Computed values

At the r2SCAN, at 300 K with vibrations level, β-ditantalum nitride shows a vibrationally corrected r²SCAN volume at 300 K of 13.37 Å³/atom.

At the r2SCAN, at 300 K with vibrations level, MgVO3 [Cmcm] shows a vibrationally corrected r²SCAN volume at 300 K of 13.96 Å³/atom. When MgVO3 (Cmmm) is measured, the volume is 13.88 Å³/atom (diffraction).